{"compound": "In3Pt12Ta", "space_group": "P4/mmm", "method": "DFT-r2SCAN", "magnetic moment [μB/atom]": 0.00}
{"compound": "CuPtPdTi", "space_group": "I-4m2", "method": "DFT-r2SCAN", "electric field gradient Vzz at Ti [×10²¹ V/m²]": -1.27, "EFG asymmetry parameter η at the Ti site": 0.00, "modulus of the titanium nuclear quadrupole coupling e²Qq/h [MHz]": 7.58, "highest zero-field quadrupole resonance frequency of the Ti nuclei [MHz]": 1.62, "electric field gradient Vzz at Pd [×10²¹ V/m²]": 4.41, "EFG asymmetry parameter η at the Pd site": 0.00}
{"compound": "arsenic(V) fluoride(10-10) slab", "space_group": "P63/mmc", "method": "r2SCAN+rVV10", "surface energy σ [J/m^2]": 0.10}
{"compound": "ScAlN2", "space_group": "Pmc21", "system": "electrons", "method": "r2SCAN + spin-orbit coupling", "Seebeck coefficient (1e+18 cm⁻³ doping, 900 K) [μV K⁻¹]": -789, "Seebeck coefficient (1e+19 cm⁻³ doping, 900 K) [μV K⁻¹]": -591, "Seebeck coefficient (1e+20 cm⁻³ doping, 900 K) [μV K⁻¹]": -394, "Seebeck coefficient (1e+21 cm⁻³ doping, 900 K) [μV K⁻¹]": -205}
{"compound": "MoHfS3Te", "space_group": "P3m1", "method": "r2SCAN+D3(BJ)", "remark": "doubtful: the cells may be in different spin or electronic states, so their differences needn't come from the stated change; without LO-TO splitting", "highest optical phonon frequency at Γ [cm⁻¹]": 435}
{"compound": "MgCu2S2", "space_group": "P-3m1", "system": "positive charge carriers (holes)", "method": "r2SCAN + spin-orbit coupling", "Seebeck coefficient (1e+18 cm⁻³ doping, 900 K) [μV K⁻¹]": 756, "Seebeck coefficient (1e+19 cm⁻³ doping, 900 K) [μV K⁻¹]": 560, "Seebeck coefficient (1e+20 cm⁻³ doping, 900 K) [μV K⁻¹]": 365, "Seebeck coefficient (1e+21 cm⁻³ doping, 900 K) [μV K⁻¹]": 194}
{"compound": "AuYSrSeTe2", "space_group": "Cmcm", "method": "DFT-PBEsol", "mean atomic volume [A^3/atom]": 27.3}
{"compound": "PdRb4O4", "space_group": "C2/m", "method": "DFT-r2SCAN", "local magnetic moment on Pd [μ_B]": 0.66}
{"compound": "kotulskite (palladium monotelluride)", "system": "biaxially strained by -1.2% in the (10-10) plane", "method": "DFT-r2SCAN", "lowest zone-center optical phonon frequency (negative if imaginary) [cm⁻¹]": 65.00, "λ": 0.745, "electron mean free path (EMFP) at 300 K [nm]": 4.725, "experiment": "unstrained PdTe (P63/mmc): electron–phonon coupling constant = 0.7 (polycrystal, by McMillan's formula, McMillan formula from Tc and a Debye temperature of 200 K)"}
{"compound": "SnInRu", "space_group": "P4/nmm", "method": "DFT-r2SCAN", "electric field gradient Vzz at Ru [×10²¹ V/m²]": -0.27, "EFG asymmetry parameter η at the Ru site": 0.00, "modulus of the ruthenium nuclear quadrupole coupling e²Qq/h [MHz]": 2.99, "highest zero-field quadrupole resonance frequency of the Ru nuclei [MHz]": 0.896, "electric field gradient Vzz at In [×10²¹ V/m²]": -7.43, "EFG asymmetry parameter η at the In site": 0.00}
{"compound": "Ni5Te4O12Br2", "space_group": "C2/c", "method": "r2SCAN+U+rVV10", "distance to the convex hull [meV atom⁻¹]": 5, "density [g/cc]": 5.48, "formation energy with SOC [eV per atom]": -1.130}
{"compound": "cubic Cu(111)/cubic Ni(111) interface", "method": "r2SCAN+rVV10", "work of separation [J/m^2]": 4.25, "minimum interfacial distance [Å]": 2.49, "work function of Cu minus that of Ni [eV]": 0.0822}
{"compound": "MnTiHf", "space_group": "Imma", "method": "DFT-r2SCAN", "formation enthalpy [eV per atom]": -0.07}
{"compound": "MoNb6Ti", "space_group": "Cmmm", "method": "DFT-r2SCAN", "modulus of the molybdenum nuclear quadrupole coupling e²Qq/h [MHz]": 0.485, "highest zero-field quadrupole resonance frequency of the Mo nuclei [MHz]": 0.131}
{"compound": "InCu2TlCl6", "space_group": "R-3", "system": "pressure: 2 GPa", "method": "GW (G0W0@HSE06)", "calculated electronic band gap [eV]": 3.77}
{"compound": "C11H10CrO3", "space_group": "P21/m", "method": "r2SCAN+rVV10", "calculated electronic band gap [eV]": 3.24}
{"compound": "CdCu2SiS2Se2", "space_group": "Fmm2", "method": "DFT (LDA)", "formation enthalpy [eV per atom]": -0.49}
{"compound": "orthorhombic ruthenium diboride", "system": "biaxially strained by +1% in the (100) plane", "method": "rev-vdW-DF2", "N(E) within ~0.2 eV of EF [states/eV per atom]": 0.214, "strain energy Es [meV atom⁻¹]": 3.504, "mean biaxial stress (tension positive) [GPa]": 6.465}
{"compound": "Y2Cs3Br9", "space_group": "R-3c", "system": "T = 300 K", "method": "r2SCAN+rVV10", "κL along a in a single 100 nm grain [W m⁻¹ K⁻¹]": 0.27, "lattice thermal conductivity along the b axis within a single 100 nm grain [W m⁻¹ K⁻¹]": 0.27, "lattice thermal conductivity κL of an individual 100 nm crystallite along the c axis [W m⁻¹ K⁻¹]": 0.35}
{"compound": "Pt5Ge", "space_group": "C2/m", "method": "DFT-r2SCAN", "B0 [GPa]": 237}
{"compound": "CoFeScSi2", "space_group": "I-4m2", "method": "DFT-r2SCAN", "mean atomic volume [A^3/atom]": 13.6}
{"compound": "Ge2Se3", "space_group": "P-31m", "method": "DFT-HSE06", "calculated electronic band gap [eV]": 2.49, "experiment": "Ge2Se3 (amorphous): optical gap = 1.8 eV"}
{"compound": "SrMgSi2O6", "space_group": "C2/c", "method": "DFT-r2SCAN", "hole effective mass at 20 degrees from the direction perpendicular to the ab plane [m_e]": 3.2, "hole eff. mass (b direction) [m_e]": 7.8, "hole effective mass at 20° from the a axis [m_e]": 8.5}
{"compound": "Fe2Zr2Ta3", "space_group": "C2/m", "system": "biaxially strained by -2.4% in the (001) plane", "method": "DFT-PBEsol", "mean atomic volume [A^3/atom]": 16.7}
{"compound": "BiAlIrO6", "space_group": "P-31c", "method": "r2SCAN shifted to the HSE06 gap", "calculated optical absorption onset relative to Eg [eV]": 0.21, "optical absorption edge at 10 μm⁻¹ (direct transitions only) [eV]": 1.06, "α at 589 nm (direct transitions only) [per μm]": 34, "ideal solar cell efficiency for a 0.5 μm thick absorber with direct absorption only [%]": 18.6}
{"compound": "Sn3Zr5O(10-11) slab", "space_group": "P63/mcm", "method": "DFT-r2SCAN", "surface energy σ [J/m^2]": 1.52}
{"compound": "CoSi2/CdZnTe2(110)", "method": "DFT-r2SCAN", "energy per unit interface area [J/m^2]": 1.55}
{"compound": "InZn2Nb", "space_group": "P4/mmm", "method": "DFT-r2SCAN", "shear modulus [GPa]": 76.5, "E-modulus [GPa]": 191, "Poisson ratio": 0.25, "density [g/cc]": 8.43, "bulk modulus −V(∂P/∂V) [GPa]": 125, "universal anisotropy index A^U": 0.04}
{"compound": "Al3RhMg2", "space_group": "R-3m", "method": "DFT-r2SCAN", "mean atomic volume [A^3/atom]": 16.6}
{"compound": "Ra2MgReO6", "space_group": "Fm-3m", "method": "DFT-r2SCAN", "magnetic moment [μB/atom]": 0.10}
{"compound": "B2 FeCo", "system": "biaxially strained by +2.4% in the (110) plane", "method": "HISS", "mean atomic volume [A^3/atom]": 12.2, "experiment": "unstrained FeCo (Pm-3m): volume = 11.66 Å³/atom (diffraction)"}
{"compound": "ZrCrGe2", "space_group": "Pbam", "method": "DFT-r2SCAN", "d ln μ/d ln V of the magnetic moment μ": 1.98, "bulk modulus −V(∂P/∂V) [GPa]": 110}